The H self-interstitial in NaYRuH6 [F-43m, no. 216] (in the growth limit that most favours this defect) was studied in r²SCAN with HSE06 band edges, where its formation energy at the VBM for charge state +1 equals -0.85 eV and its formation energy at the VBM for charge state -1 equals 5.71 eV.
Within r²SCAN+rVV10, a Ru(0001) coating on Zr-terminated CaZrO3(010) (remark: this method failed a lab check: a work of adhesion's change between two substrates) is found to have a work of separation W_sep of 1.67 J/m^2, a min(W_sep, 2γ_metal) of 1.67 J/m^2 and a wetting angle θ of 119 °.
SrCaZnAs2 [Cmc21, no. 36] was studied in r²SCAN+rVV10, where its bulk modulus B_0 equals 51 GPa.
Within r2SCAN meta-GGA, HfRhPtAu [Pmmm, no. 47] is found to have a formation energy of -0.87 eV per atom.
Li2CdSiS2Se2 [C2, no. 5] was studied in r2SCAN meta-GGA, where its m_h* (harmonic average over directions) equals 1.354 m_e, its shear modulus (VRH average) equals 18.91 GPa, its Hill-averaged Young's modulus equals 49.40 GPa, its VRH Poisson's ratio equals 0.306 and its longitudinal sound velocity v_l (polycrystalline) equals 4.377 km s⁻¹.
Li4Ag2Te3 [P-3m1, no. 164] was studied in r²SCAN+D4, where its V/N equals 23.5 Å3/atom.
Within r2SCAN meta-GGA, MgPdSi2 [P21/m, no. 11] is found to have an average Mg Bader charge of 1.63 e, an average Pd Bader charge of -1.38 e and an average Si Bader charge of -0.12 e.
Within DFT-LDA, Sc2O3 [Pbcn] is found to have a V/N of 10.8 Å3/atom. When Sc2O3 (Ia-3) is measured, the volume is 11.89 Å³/atom (296 K, diffraction).
The (100) surface plane of cobalt sulfate (CoSO4) [Pnma, no. 62] (terminated by a half layer of Co, with 3 O beneath, from the bulk band edges) was studied in r²SCAN+U, where its surface electron affinity χ equals 3.96 eV.
Within HSE06 hybrid DFT, Si2O3Te [P21, no. 4] is found to have a calculated bandgap of 3.97 eV.
a (001)-oriented Nb3S5 surface [P1, no. 1] (Nb-terminated, with S and S beneath and, on the other side, S-terminated, with S, Nb and S beneath) was studied in r2SCAN meta-GGA, where its mean surface energy γ equals 1.10 J/m^2 and its mean tensile surface stress averaged over in-plane directions equals 0.1 N/m.
Within HSE06 with spin–orbit coupling, holes in Mg2ZnMoO6 [R3] is found to have a thermoelectric power at 600 K and a carrier density of 1e+18 cm⁻³ of 763 uV/K, a thermoelectric power at 600 K and a carrier density of 1e+19 cm⁻³ of 565 uV/K, a thermoelectric power at 600 K and a carrier density of 1e+20 cm⁻³ of 367 uV/K and a thermoelectric power at 600 K and a carrier density of 1e+21 cm⁻³ of 176 uV/K.
Within r2SCAN meta-GGA, WCo2Rh [Amm2, no. 38] is found to have a W 5d electron count per atom (filled states) of 5.0, a DOS-weighted average of E − E_F over occupied W 5d states of -3.38 eV, a Co 3d electron count per atom (filled states) of 7.8, a DOS-weighted average of E − E_F over occupied Co 3d states of -2.34 eV, a Rh 4d electron count per atom (filled states) of 8.2 and a DOS-weighted average of E − E_F over occupied Rh 4d states of -3.63 eV.
SrRhAs [P63/mmc, no. 194] was studied in r2SCAN meta-GGA, where its calculated bandgap equals 0.00 eV.
CsCl-type rhodium aluminide was studied in r2SCAN meta-GGA, where its elastic shear modulus equals 117 GPa and its modulus of elasticity in tension equals 297 GPa.
Within r2SCAN meta-GGA, TiNbVW [F-43m] is found to have a real part ε_1 of the complex permittivity for 633 nm light of -0.49 and an ε_2 at 633 nm of 23.
Within r²SCAN with independent particles and HSE06's gap, where absorption reaches 1 per μm, ScMoO4 [P-1, no. 2] is found to have an absorption onset (α = 1 μm⁻¹) of 1.92 eV.
Within r2SCAN meta-GGA, YNb6Sn6 [P6/mmm, no. 191] is found to have a minimum Nb–Nb interatomic distance of 2.89 Å, a Nb–Sn nearest-neighbor distance of 2.92 Å and an Y–Sn nearest-neighbor distance of 3.13 Å.
Within r2SCAN meta-GGA, BaZn3Ge2 [C2/m, no. 12] is found to have a bulk modulus B_0 of 56 GPa.
Within HSE06 hybrid DFT, MnIr2 [Cmmm] (+2.4% uniaxial strain along [010]) is found to have a density of states N(E) averaged over approximately E_F ± 0.2 eV of 0.695 states/eV per atom, a spin polarization near E_F of 27.46 %, a maximum local spin moment of 4.085 Bohr magnetons, a strain energy E_s of 5.951 meV atom⁻¹ and an applied uniaxial stress (σ > 0 for tension) of 5.675 GPa.
Within r2SCAN meta-GGA, SnZnSe2 [Cm] is found to have an electron effective mass of 0.68 m_e.
Rh3Bi2Te2 [P21/c, no. 14] was studied in r2SCAN meta-GGA, where its electronic density of states N(E_F) with SO coupling equals 0.73 per eV per atom.
FeSi-type ruthenium monosilicide was studied in G0W0@r²SCAN (with r²SCAN's spin-orbit coupling added), where its calculated E_g^dir (G0W0+SOC) equals 0.48 eV and its smallest vertical gap minus band gap by single-shot GW including spin-orbit effects equals 0.11 eV.
Within r2SCAN meta-GGA, ScHf2Sb [Cmcm] is found to have an electronic density of states N(E_F) with SO coupling of 0.76 per eV per atom.